InBiPo [Pnma] by r²SCAN+rVV10 => electric field gradient V_zz at In -11.6 ×10²¹ V/m², In quadrupolar asymmetry parameter η_Q 0.05, modulus of the indium nuclear quadrupole coupling e²Qq/h 217 MHz, highest-frequency In NQR line 36.2 MHz, electric field gradient V_zz at Bi -15.5 ×10²¹ V/m², Bi quadrupolar asymmetry parameter η_Q 0.07
Sc4S3 [R-3m, rhombohedral] by HSE06 (remark: doubtful: it includes the strain energy of another functional's geometry) => formation energy from the elements -1.77 eV atom⁻¹
CoPtO4 [Fdd2] by HSE06 => largest absolute integrated magnetization in any Pt atomic sphere 0.29 μB, largest absolute integrated magnetization in any O atomic sphere 0.18 μB
(11-24) SrBeSi surface [P63/mmc, hexagonal] by r2SCAN => E_surf 0.99 J/m²
In8Sn3Bi2 [C2/m, monoclinic] by r2SCAN => calculated electronic band gap 0.00 eV
thallium carbodiimide [P-1, triclinic] by r²SCAN+rVV10 => E_exf 21.2 meV/Å²
Zr2ZnAl, (010) thin film, slab thickness of about 8 Å, indexed in the ordered cell, Al atoms nearest the surface replaced with Ga by optPBE-vdW => workfunction 3.54 eV
F-43m GaSb(100) on an I-4 ZnAl2Te4(100) substrate by r²SCAN+rVV10 => interface separation energy 1.05 J/m², shortest nearest-neighbor distance across the interface 2.55 Å, interface dipole -0.631 eV
Mn6SbO12 [R-3, rhombohedral] by r²SCAN+U => 298 K rms displacement ⟨u_c²⟩^(1/2) of manganese atoms 0.078 Å, rms displacement of Mn perpendicular to c at 298 K 0.068 Å, 298 K rms displacement ⟨u_c²⟩^(1/2) of antimony atoms 0.066 Å, rms displacement of Sb perpendicular to c at 298 K 0.057 Å, 298 K rms displacement ⟨u_c²⟩^(1/2) of oxygen atoms 0.088 Å, rms displacement of O perpendicular to c at 298 K 0.084 Å
La2NiPdCu [P21/m] by r2SCAN => bulk modulus K 55 GPa
YPd2Zn10 [Fmmm, orthorhombic] by r2SCAN => unscreened Drude plasma energy 5.51 eV, lowest bare plasma energy over all polarisations 5.33 eV, first (lowest) plasmon energy 12.20 eV, negative of the ratio of the real to the imaginary part of the permittivity at 633 nm 1.0, solar absorptance at zero transmittance 27 %, VLT (10 nm film) 32 %
RbPrZnSe3 [Cmcm] by r2SCAN (remark: 4f moments left out) => net spin moment 0.00 μB per atom
MnFeF5·2H2O [Imma, orthorhombic] by r²SCAN+U (remark: without LO-TO splitting) => highest optical phonon frequency at Γ 3642 cm-1
LaEuPo2 [P4/mmm, tetragonal], sheared by +1.5% between the [001] and [100] axes by r2SCAN => frequency of the lowest Γ-point optical mode (negative values denote imaginary frequencies) 38.84 cm-1
(001) Mg2HgCdSe4 surface [I-42m, tetragonal], terminated by Cd (out of HgCd) over 2 Se, from the bulk band edges by r²SCAN+rVV10 => surface ionization energy 5.98 eV
Ti4BC2 [Cmcm, orthorhombic] by r2SCAN => N(E_F) 0.53 per eV per atom
Sr3SeF3 [R-3, rhombohedral] by HSE06 => calculated E_g (direct) 1.59 eV, calculated energy gap including spin-orbit interaction 1.32 eV
MgAl2Te2Se2 [C2, monoclinic] by r²SCAN+rVV10 => electric field gradient V_zz at Mg -0.66 ×10²¹ V/m², Mg quadrupolar asymmetry parameter η_Q 0.59, modulus of the magnesium nuclear quadrupole coupling e²Qq/h 3.19 MHz, highest-frequency Mg NQR line 0.905 MHz, electric field gradient V_zz at Te -22.0 ×10²¹ V/m², Te quadrupolar asymmetry parameter η_Q 0.86
Ag4HgGe2S7 [Cc, monoclinic], Hg on the Ag site (Hg_Ag), 4a site (0.06, 0.28, 0.36), most favorable growth conditions for the defect by r²SCAN with HSE06 band edges => formation energy (charge +1, Fermi level at VBM) -0.80 eV, formation energy (charge 0, Fermi level at VBM) 0.81 eV
Cu2PaF8 [I-42m] by r2SCAN => shortest Cu–F bond length 2.01 Å, shortest Pa–F bond length 2.16 Å
LaCoAl2 [Cmcm] by r2SCAN => electric field gradient V_zz at La -10.4 ×10²¹ V/m², La quadrupolar asymmetry parameter η_Q 0.29, modulus of the lanthanum nuclear quadrupole coupling e²Qq/h 51.9 MHz, highest-frequency La NQR line 11.0 MHz, electric field gradient V_zz at Co 10.1 ×10²¹ V/m², Co quadrupolar asymmetry parameter η_Q 0.14
TaSn2 [I4/mcm, tetragonal] by r2SCAN => nearest-neighbour Ta–Ta distance 2.78 Å, shortest Ta–Sn bond length 2.96 Å
Mg2RhIr5B2 [P4/mbm, tetragonal] by r2SCAN => largest magnetic moment from the spin density integrated over an atomic sphere 0.57 μB, average spin splitting within 1 eV below the valence band maximum 0.007 eV, avg. spin splitting (CBM to CBM + 1 eV) 0.015 eV, largest transport spin polarization 0.0 %, energy difference E_non-AM − E_AM between the most stable non-altermagnetic and altermagnetic orders 0.8 meV per magnetic atom
Ga2AlN3 [I-4m2, tetragonal], at 7.5 gigapascals by mBJ => calculated electronic band gap 3.76 eV; vs observed: Ga2AlN3 (alloy, P63mc): band gap = 4.09 eV (film, photoluminescence peak)
CaAg2V4O12 [P4/nbm] by r2SCAN => Fröhlich electron-phonon coupling parameter for holes 2.99, polaronic binding energy of a hole 171 meV, h⁺ polaron eff. mass 5.2 m₀, mean longitudinal optical phonon energy 55 meV
(107) Ba3Au4Sn4 surface [Immm, orthorhombic] by r2SCAN => workfunction 3.59 eV
Au3TiTe4 [P2/m, monoclinic] by r²SCAN+rVV10 => cell volume per atom 26.2 Å^3/atom
Y4InAlO [Cmcm, orthorhombic] by r2SCAN => electric field gradient V_zz at In -2.92 ×10²¹ V/m², In quadrupolar asymmetry parameter η_Q 0.24, modulus of the indium nuclear quadrupole coupling e²Qq/h 54.5 MHz, highest-frequency In NQR line 9.05 MHz, electric field gradient V_zz at Al -0.74 ×10²¹ V/m², Al quadrupolar asymmetry parameter η_Q 0.22
HfZrO4 [Pc], Al on Hf's site next to Y on Hf's site, an ordered alloy by r2SCAN => metastable trap level E_t − E_v (-1/-2) 0.62 eV
sulvanite-type copper tantalum telluride by CAM-B3LYP => calculated electronic band gap 4.33 eV
fresnoite-type barium titanium germanate [P4bm, tetragonal], p-type transport by r²SCAN with spin–orbit coupling => highest power factor normalised by the relaxation time at 300 K 18 ×10¹⁰ W/(m K² s), highest power factor normalised by the relaxation time at 600 K 20 ×10¹⁰ W/(m K² s), highest power factor normalised by the relaxation time at 900 K 19 ×10¹⁰ W/(m K² s)
Sc5Nb2O12 [C2/m, monoclinic] by PBEsol => frequency of the lowest Γ-point optical mode (negative values denote imaginary frequencies) 95.16 cm-1